Simulation summary

r2SCAN+D4 gives LuOI in P4/nmm, no. 129 a magnetic moment per atom of 0.00 Bohr magnetons per atom. DFT (PBE) predicts that Cs2NaYCl6 in Fm-3m has an average volume per atom of 32.4 Å^3/atom. In the lab, Cs2NaYCl6 (Fm-3m) shows a volume of 30.97 Å³/atom (diffraction). r2SCAN+U gives VWO4 in P-1, no. 2 a maximum on-site magnetic moment of 1.53 μB, a saturation magnetic polarisation Js of 0.00 T and a ferromagnetic stabilization energy relative to the lowest competing magnetic order of -5 meV per magnetic atom. DFT (PBE) predicts that Ti3Fe4Ge in I4_1/amd, no. 141 has an average volume per atom of 12.5 Å^3/atom. phonons alone in PBEsol, at 300 K gives Ti2SiC in P6_3/mmc, no. 194 an electron mean free path at room temperature of 9.9 nm. r2SCAN meta-GGA predicts that Li5Fe3O8 in P2/m, no. 10 has a crystallographic density Dx of 4.01 g/cm3, an E_compound − E_competing phases of 18 meV atom⁻¹ and an energy of cohesion of 4.67 eV atom⁻¹. r2SCAN meta-GGA predicts that TlY2Te3 in P-3m1, no. 164 has a magnetic moment per atom of 0.00 Bohr magnetons per atom. r2SCAN+U predicts that LiGaCr4O8 in F-43m, no. 216 has a maximum on-site magnetic moment of 2.39 μB, a saturation magnetic polarisation Js of 0.00 T and a ferromagnetic stabilization energy relative to the lowest competing magnetic order of -38 meV per magnetic atom.